Computed values

Within DFT (r2SCAN), LaCo8Si5 (space group I4/mcm) is found to have an E_hull of 33 meV per atom, a cohesive energy of 5.06 eV per atom, a density of states at the Fermi energy of 0.35 per eV per atom, an unrenormalised electronic heat capacity coefficient of 11.8 mJ/(mol K²) and a density of 7.14 g/cc. Within DFT (r2SCAN), Ta2V3Mo3 (space group Immm) is found to have an E_hull of 105 meV per atom, a cohesive energy of 5.92 eV per atom, a density of states at the Fermi energy of 0.92 per eV per atom, an unrenormalised electronic heat capacity coefficient of 17.36 mJ/(mol K²), a density of 10.91 g/cc and a formation energy with SOC of -0.068 eV per atom. PdCu3N (copper palladium nitride) (space group Pm-3m) was studied in DFT (r2SCAN), where its E_hull equals 131 meV per atom, its cohesive energy equals 4.07 eV per atom, its density of states at the Fermi energy equals 0.06 per eV per atom, its unrenormalised electronic heat capacity coefficient equals 0.70 mJ/(mol K²) and its density equals 9.10 g/cc. La2ScIr4Sb3 (space group P-4m2) was studied in DFT (r2SCAN), where its E_hull equals 95 meV per atom, its cohesive energy equals 5.67 eV per atom, its density of states at the Fermi energy equals 0.53 per eV per atom, its unrenormalised electronic heat capacity coefficient equals 12.4 mJ/(mol K²), its density equals 11.24 g/cc and its formation energy with SOC equals -0.847 eV per atom. Within DFT (r2SCAN), Cu3ZnGe (space group R-3m) is found to have an E_hull of 76 meV per atom, a cohesive energy of 3.39 eV per atom, a density of states at the Fermi energy of 0.24 per eV per atom, an unrenormalised electronic heat capacity coefficient of 2.85 mJ/(mol K²) and a density of 7.86 g/cc. Zr2TiAgN (space group P4/mmm) was studied in DFT (r2SCAN), where its E_hull equals 52 meV per atom, its cohesive energy equals 5.60 eV per atom, its density of states at the Fermi energy equals 0.44 per eV per atom, its unrenormalised electronic heat capacity coefficient equals 5.15 mJ/(mol K²) and its density equals 7.04 g/cc. Within DFT (r2SCAN), BaPtP (space group P-6m2) is found to have an E_hull of 73 meV per atom, a cohesive energy of 4.89 eV per atom, a density of states at the Fermi energy of 0.45 per eV per atom, an unrenormalised electronic heat capacity coefficient of 3.15 mJ/(mol K²), a density of 8.30 g/cc and a formation energy with SOC of -1.166 eV per atom. Experiment gives BaPtP (P213) a Sommerfeld coefficient of 2.7 mJ/(mol K²) (from 2.0 to 3.2 K, from the heat capacity, on a polycrystal). Within DFT (r2SCAN), Ti2WB6 (space group P6/mmm) is found to have an E_hull of 48 meV per atom, a cohesive energy of 6.87 eV per atom, a density of states at the Fermi energy of 0.27 per eV per atom, an unrenormalised electronic heat capacity coefficient of 5.67 mJ/(mol K²), a density of 7.46 g/cc and a formation energy with SOC of -0.810 eV per atom. La4In2C (space group I41/amd) was studied in DFT (r2SCAN), where its E_hull equals 39 meV per atom, its cohesive energy equals 4.50 eV per atom, its density of states at the Fermi energy equals 0.73 per eV per atom, its unrenormalised electronic heat capacity coefficient equals 11.97 mJ/(mol K²) and its density equals 6.51 g/cc. Within DFT (r2SCAN), BaPtAuZn2 (space group I4mm) is found to have an E_hull of 33 meV per atom, a cohesive energy of 3.44 eV per atom, a density of states at the Fermi energy of 0.43 per eV per atom, an unrenormalised electronic heat capacity coefficient of 5.00 mJ/(mol K²), a density of 10 g/cc and a formation energy with SOC of -0.613 eV per atom. Within DFT (r2SCAN), BaAuIn (space group P-62m) is found to have an E_hull of 38 meV per atom, a cohesive energy of 3.32 eV per atom, a density of states at the Fermi energy of 0.62 per eV per atom, an unrenormalised electronic heat capacity coefficient of 4.38 mJ/(mol K²), a density of 8.47 g/cc and a formation energy with SOC of -0.698 eV per atom. Ti2Co2Zn (space group P4/mbm) was studied in DFT (r2SCAN), where its E_hull equals 143 meV per atom, its cohesive energy equals 4.28 eV per atom, its density of states at the Fermi energy equals 0.86 per eV per atom, its unrenormalised electronic heat capacity coefficient equals 10.15 mJ/(mol K²) and its density equals 6.88 g/cc.